1. ZnO in P63/m: B1WC theoretical minimum direct energy gap 2.482 eV; vs experimental value: ZnO (P63mc): band gap = 3.4 eV
2. Ga4TeSe3 in #186, +0.5% [1-100] uniaxial strain: LDA theoretical minimum direct energy gap 0.339 eV
3. ZnCd5Se6 in #157: HSE06 theoretical minimum direct energy gap 1.646 eV
4. TaLi3S4 in #215: HSE06 theoretical minimum direct energy gap 4.245 eV
5. ZnPbRb2F6 in #225, at 5 GPa: DD-PBE0 theoretical minimum direct energy gap 8.129 eV
6. Sn4Se3Te, 2D sheet, under an in-plane biaxial strain of +1.5%: HSE06 theoretical minimum direct energy gap 1.586 eV, orientationally averaged effective hole mass (harmonic average) 0.234 m0
7. GaIn3O6 in #36, at 12 GPa: PBEsol theoretical minimum direct energy gap 0.995 eV
8. SiGe5P8 in Cc: vdW-DF2 theoretical minimum direct energy gap 0.525 eV
9. BaO in #136: B3LYP theoretical minimum direct energy gap 3.506 eV; vs experimental value: BaO (NaCl type, Fm-3m): smallest direct gap = 3.98 eV (single crystal, 2 K, direct gap at X point)
10. C16H15 in #2, at 1.5 GPa: r2SCAN+D3(BJ) theoretical minimum direct energy gap 1.304 eV
11. Bi2ScSbS6 in #1, +1.2% [001] uniaxial strain: PBEsol theoretical minimum direct energy gap 1.501 eV
12. Pb4Te2SSe in #8: sX-LDA theoretical minimum direct energy gap 1.093 eV
13. NbTaMg4N6 in #8, at 7.5 GPa: DD-RSH-CAM theoretical minimum direct energy gap 3.364 eV
14. Mg2SrN2 in #164, biaxial ε∥ = -1%, (0001) plane: PBEsol theoretical minimum direct energy gap 1.900 eV
15. AlIn3P3As in #38: DSH theoretical minimum direct energy gap 1.794 eV
16. Al2YInN4 in #156, biaxial ε∥ = +1.5%, (0001) plane: LDA theoretical minimum direct energy gap 1.345 eV